Calculated properties

Compound  Space group  System  Functional  Result  measured
scheelite scandium vanadate  -  O_i  r2SCAN with HSE06 band edges  E_ZPL (hole capture, initial charge -2) 2.19 eV; reorganization energy for hole capture by the q = -2 defect 1.17 eV; mean phonon energy ħω for hole capture at q = -2 40 meV; lower limit on the Huang–Rhys factor for hole capture by a center of charge -2 29.3; classical NMP hole-capture barrier (initial charge state -2) 0.22 eV; PL peak position for radiative hole capture by the -2 charge state 1.02 eV  -
orthorhombic silicon phosphide  -  O_P, site 4a at 0 0.11 0.35  r2SCAN+rVV10 with HSE06 band edges  (+/0) level relative to the valence band maximum 0.71 eV; (+/0) level's depth below the conduction band minimum 1.17 eV; (0/−) level relative to the valence band maximum 0.85 eV; (0/−) level's depth below the conduction band minimum 1.02 eV  -
vanadyl phosphate  No. 85  Li_i  HSE06  (+/0) level relative to the valence band maximum 2.15 eV; (+/0) level's depth below the conduction band minimum 0.95 eV  -
YPu4O10  No. 87  -  r2SCAN+U  ρλ product along the least favorable axis 99.5 ×10⁻¹⁶ Ω m²; charge-current spin polarization P_j 100 %  -
HfZrTiNi2Pd2As4  No. 6  -  r2SCAN  number of electrons in occupied 3d states per Ni atom 8.9; centroid of the occupied Ni 3d PDOS (E_F = 0) -2.25 eV; number of electrons in occupied 4d states per Pd atom 9.2; centroid of the occupied Pd 4d PDOS (E_F = 0) -3.74 eV; number of electrons in occupied 4s states per As atom 1.6; centroid of the occupied As 4s PDOS (E_F = 0) -12.12 eV  -
Zr3Te  No. 82  -  r2SCAN  frequency of the highest phonon mode 224 cm⁻¹; centroid of the phonon DOS 144 cm⁻¹; Debye temperature from the mean phonon frequency 277 K; maximum phonon gap 6 cm⁻¹; zero-point vibrational energy 26.8 meV/atom; constant-volume specific heat capacity at 298 K 0.238 J g⁻¹ K⁻¹  -
PdSbO4  No. 13  -  r2SCAN  maximum sphere-projected spin moment 0.55 Bohr magnetons  -
HfAu4Hg  No. 12  -  PBEsol  lowest optical phonon frequency at Γ (imaginary shown as negative) 63.58 cm⁻¹  -
Pr5Ni6In11  Cmmm  -  r2SCAN  number of electrons in occupied 5p states per In atom 2.2; centroid of the occupied In 5p PDOS (E_F = 0) -2.94 eV  -
La2Y3N4  No. 12  -  r2SCAN  shear modulus 69.1 GPa; Young modulus 168 GPa; transverse contraction ratio 0.22; mass per unit volume 6.17 g/cc; bulk modulus 97.9 GPa; universal anisotropy index A^U 0.17  -
SmFeGe2O7  No. 14  -  r2SCAN+U  VB1–VB2 splitting in the spin channel of the VBM 0.00 eV  -
ScCoRuGe  No. 216  -  r2SCAN  reflectance dip wavelength 550 nm; reflectance at the dip 44 %  -
I4/mcm RbN3(112) on P4/nmm LaOBr(001)  -  -  r2SCAN+rVV10  work of separation W_sep 0.27 J/m^2; shortest nearest-neighbor distance across the interface 2.75 angstrom; interface dipole Δ -0.87 eV  -
Ti3Co4In  No. 123  -  r2SCAN  Im ε_inter at ħω = 3 eV 26; Im ε_inter at ħω = 5 eV 9.2  -
Ni2GaAl  P4/mmm  -  r2SCAN  average volume per atom 12 A^3/atom  -
CaGe2VO6  No. 15  -  r2SCAN+U  nearest-neighbour bond length d(Ge–O) 1.71 angstrom; nearest-neighbour bond length d(V–O) 2.11 angstrom; nearest-neighbour bond length d(Ca–O) 2.34 angstrom  -
CuCoP2O7  No. 1  -  r2SCAN+U  size of the Co NMR quadrupolar coupling C_Q 88.1 MHz; highest nuclear quadrupole resonance frequency of cobalt 17.4 MHz  -
indium monotelluride  No. 225  -  revPBE+D3  a-axis lattice constant 6.154 angstrom  a = 6.154 Å
Hf3ZrMn8  R3m  -  r2SCAN  net spin magnetic moment including spin–orbit interaction 0.57 μB per formula unit  -
Mg2BiSbO6  No. 148  -  SCAN+rVV10  computed E_gap 3.3 eV  -
FeAl2TeO8  Cmmm  at 300 K  r2SCAN+U  cutoff frequency for 50% of the phonon heat transport 117 cm⁻¹; cutoff frequency for 90% of the phonon heat transport 335 cm⁻¹  -
Ti3B4 (001) [Immm] on SiO2 (001) [P4_12_12]  -  -  r2SCAN+rVV10  shortest nearest-neighbor distance across the interface 1.97 angstrom  -
CdZnSe2  No. 31  -  HSE06 with spin–orbit coupling  intrinsic conductivity per unit relaxation time (σ/τ) at T = 900 K 6.4e-05 ×10¹⁸ per Ω m s  -
half-Heusler HfPtPb  F-43m  -  OFR2  computed smallest valence-to-conduction band gap at the same k-point 0.984 eV  -